Simulation summary

Task: estimate the DFT-r2SCAN result for Sn<sub>4</sub>Ni<sub>4</sub>LiGe (space group P3m1).
Answer: intrinsic resistivity at 300 K 11.9 μΩ·cm

Q: What does DFT-PBEsol give for AlIn<sub>2</sub>PAs<sub>2</sub> (space group I-4m2) (remark: doubtful)?
A: The mean high-frequency relative permittivity is 12.69, the isotropic average of the lattice thermal conductivity tensor at 300 K is 19.92 W/m·K, the lattice contribution to the thermal conductivity normal to the c axis at 300 K is 22.55 W/m·K, the lattice thermal conductivity κ<sub>L</sub> along c at 300 K is 14.68 W/m·K, the direction-averaged lattice contribution to the thermal conductivity at 300 K with every element isotopically pure is 19.98 W/m·K and the directionally averaged long-wavelength refractive index is 3.562.

Task: estimate the DFT-PBEsol result for a (11-20)-oriented surface of Zn<sub>2</sub>ScTe<sub>3</sub>H (space group P-6m2) (3.9 Å film).
Answer: calculated VBM–CBM gap 0.71 eV

Q: What does Boltzmann equation in PET-MAD (on a structure that the potential relaxed and DFT didn't) give for SrTeS₂ (space group P-42₁m) (temperature: 300)?
A: The Λ at κ<sub>cum</sub>/κ<sub>L</sub> = 0.5 (MLP-based phonon BTE, 300 K) is 5.4 nm.

Q: What does DFT-r2SCAN give for B2 TiRu (space group Pm-3m)?
A: The magnetization M is 0.00 μB per atom.

Task: estimate the DFT-r2SCAN result for cubic BaFeO3 (space group Pm-3m).
Answer: ε<sub>misfit</sub> on Fe(001) (best match with symmetry retained) 2.9 %, minimum matching area on Fe(001) within 2% lattice mismatch 140 Å² and misfit strain for the best simple lattice match to Fe(001) 2.9 %

Task: estimate the HSEsol result for SrMg2As2 (space group P-3m1) (on the lattice of CaMg2As2).
Answer: calculated lowest direct band-gap energy E<sub>dir</sub> 2.597 eV

Task: estimate the DFT-r2SCAN result for NdTb2Ni2 (space group C2/m) (remark: 4f levels left out).
Answer: calculated VBM–CBM gap 0.00 eV

Task: estimate the optB86b-vdW result for BaTe<sub>2</sub>S (space group Cmcm).
Answer: magnetization M 0.00 μB per atom

Task: estimate the GFN1-xTB (tight binding) result for zinc-blende AlAs (space group F-43m) (+2.25% biaxial strain in the (001) plane, other dimensions held).
Answer: strain energy per atom 9.078 meV atom⁻¹ and avg. in-plane stress (+ = tension) 2.870 GPa

Task: estimate the PET-OMAD-S+D3(BJ) (machine-learned potential) result for a two-dimensional (2D) nanosheet of BiNaCl<sub>4</sub> (space group C2/m) (2 layers).
Answer: cleavage energy 0.27 J/m^2

Q: What does DFT-r2SCAN give for SnZn<sub>2</sub>O<sub>4</sub> (space group Pbam)?
A: The m*<sub>DOS</sub>,e is 0.216 m_e, the minimum directional electron effective mass is 0.212 m_e, the effective electron mass m<sub>n</sub>* in the direction of largest mass is 0.232 m_e, the vertical energy gap from the conduction band edge to the next band up is 2.65 eV, the valence-band DOS effective mass is 9.411 m_e and the hole effective mass in the lightest direction is 3.96 m_e.
When SnZn2O4 (Fd-3m) is measured, the electron mass is 0.23 m_e.

Q: What does band alignment in G0W0 (on r2SCAN's bands) give for a (01-12)-oriented surface of Sc<sub>4</sub>O<sub>4</sub>SeS (space group P-3m1)?
A: The surface IP (G0W0) is 5.71 eV and the electron affinity χ of the lowest-energy surface from G_0W_0 is 2.83 eV.

Task: estimate the r2SCAN+rVV10 result for SnLi<sub>2</sub>Se<sub>3</sub> (space group P6<sub>3</sub>22).
Answer: formation energy from the elements -0.86 eV per atom

Task: estimate the r2SCAN, quasi-harmonic to first order result for calcite-type AlBO<sub>3</sub> (space group R-3c).
Answer: r²SCAN orientation-averaged coefficient of linear thermal expansion at 300 K 5.3 10⁻⁶/K, average linear thermal expansion coefficient from 300 to 1000 K calculated with r2SCAN 7.2 10⁻⁶/K and r2SCAN Grüneisen parameter γ at 300 K 1.17

Task: estimate the linear response in r2SCAN result for ZrTc2 (space group Fd-3m).
Answer: λ 1.77

Q: What does DFT-r2SCAN give for GeSb2 (space group Pnma)?
A: The formation energy from the elements is 0.07 eV per atom.

Q: What does DFT-r2SCAN give for InGd<sub>2</sub>Ge<sub>2</sub> (space group P4/mbm) (element: H)?
A: The calculated bandgap of the H-filled structure is 0.00 eV.

Q: What does DFT-r2SCAN give for LaLiOTe (space group P4/nmm)?
A: The magnetization M is 0.00 μB per atom.

Task: estimate the DFT-PBEsol result for AlB2-type NbB2 (space group P6/mmm) (+0.5% uniaxial strain along [0001]).
Answer: volume per atom 9.1 Å^3/atom

Task: estimate the DFT-r2SCAN result for Ti<sub>2</sub>BC (space group R-3m).
Answer: volume per atom 10.7 Å^3/atom

Q: What does r2SCAN+rVV10 give for GaLiH<sub>4</sub> (space group P-43m)?
A: The volume per atom is 10.9 Å^3/atom.

Task: estimate the DFT (LDA) result for scheelite-type MoSrO<sub>4</sub>.
Answer: volume per atom 13.7 Å^3/atom
Experimentally, MoSrO4 (I41/a) has a volume of 14.59 Å³/atom (diffraction).

Task: estimate the r2SCAN+U result for Mn3MoO6 (space group R3).
Answer: volume per atom 11.4 Å^3/atom

Task: estimate the derived from a calculation of effective masses (r2SCAN on HSE06+D3's structure, without spin-orbit coupling) result for ordered HfSe<sub>0.4</sub>S<sub>2.6</sub> (space group P2<sub>1</sub>/m).
Answer: minimum in-plane m<sub>e</sub>* (r2SCAN) 0.14 m_e and r2SCAN electron m* along the heaviest in-plane direction divided by that along the lightest in-plane direction 10.8

Task: estimate the PET-OMat-S (machine-learned potential) result for Ir<sub>2</sub>CoTi (space group P4mm).
Answer: lowest optical phonon frequency at Γ (imaginary shown as negative) 94.71 cm^-1

Task: estimate the DFT-HSE06 result for TiBAsO<sub>6</sub> (space group C2).
Answer: calculated VBM–CBM gap 4.60 eV

Task: estimate the r2SCAN+rVV10 result for TaSeS<sub>3</sub> (space group P-1).
Answer: calculated VBM–CBM gap 0.23 eV

Q: What does r2SCAN+rVV10 give for Cs<sub>2</sub>S<sub>2</sub> (space group Immm)?
A: The calculated VBM–CBM gap is 1.91 eV.

Task: estimate the r2SCAN+D4 result for ZrCl4 (space group Imma).
Answer: minimum optical vibrational frequency 36 cm^-1, maximum zone-center phonon frequency with LO-TO splitting 432 cm^-1, total width of the hyperbolic bands 247 cm^-1 and lowest polar transverse optical phonon frequency ω<sub>TO</sub> 67 cm^-1

Task: estimate the DFT-r2SCAN result for Zn<sub>3</sub>Cu<sub>2</sub>Li (space group P-3m1).
Answer: formation energy from the elements -0.16 eV per atom

Q: What does DFT-PBE give for Ti3AuO (space group Pm-3m)?
A: The volume per atom is 14.1 Å^3/atom.